Ba3CuSb2O9 [C2/m] | DFT-HSE06 | largest absolute integrated magnetization in any Cu atomic sphere 0.79 μB
Li2Mn(CO3)(PO4) [P21/m] | DFT-HSE06 | largest absolute integrated magnetization in any Mn atomic sphere 3.33 μB
Cu3Zn3(AsO4)4 [P21/c] | DFT-HSE06 | largest absolute integrated magnetization in any Cu atomic sphere 0.77 μB
NiZr2S4 [C2/m] | DFT-HSE06 | largest absolute integrated magnetization in any Ni atomic sphere 0.99 μB
La2ScVO6 [P21/c] | DFT-HSE06 | largest absolute integrated magnetization in any V atomic sphere 1.51 μB
LaFePoO6 [P-31c] | DFT-HSE06 | largest absolute integrated magnetization in any Fe atomic sphere 4.06 μB
CrTiF6 [I4/mmm] | DFT-HSE06 | largest absolute integrated magnetization in any Cr atomic sphere 3.14 μB
CrPaSb2O8 [Cmmm] | DFT-HSE06 | largest absolute integrated magnetization in any Cr atomic sphere 2.56 μB
Cu2Fe3V(PO4)6 [P1] | DFT-HSE06 | largest absolute integrated magnetization in any Fe atomic sphere 4.04 μB | largest absolute integrated magnetization in any Cu atomic sphere 0.81 μB
RaCu3O4 [Cmmm] | DFT-HSE06 | largest absolute integrated magnetization in any Cu atomic sphere 0.69 μB
Rb2CuBrCl3 [Aea2] | DFT-HSE06 | largest absolute integrated magnetization in any Cu atomic sphere 0.64 μB
KTi2Br6 [C2/m] | DFT-HSE06 | largest absolute integrated magnetization in any Ti atomic sphere 1.24 μB
Na2MnRuO6 [P21/c] | DFT-HSE06 | largest absolute integrated magnetization in any Mn atomic sphere 2.50 μB | largest absolute integrated magnetization in any Ru atomic sphere 1.04 μB | largest absolute integrated magnetization in any O atomic sphere 0.13 μB
LiGd2FeO6 [R-3] | DFT-HSE06 | largest absolute integrated magnetization in any Gd atomic sphere 6.88 μB | largest absolute integrated magnetization in any Fe atomic sphere 2.67 μB
FeF3 [Pm-3m] | DFT-HSE06 | largest absolute integrated magnetization in any Fe atomic sphere 4.12 μB [lab value: FeF3 (Fd-3m): ordered moment = 3.32 μB (for Fe, by neutron scattering)]
Rb2LiFeMo3O12 [Pnma] | DFT-HSE06 | largest absolute integrated magnetization in any Fe atomic sphere 4.05 μB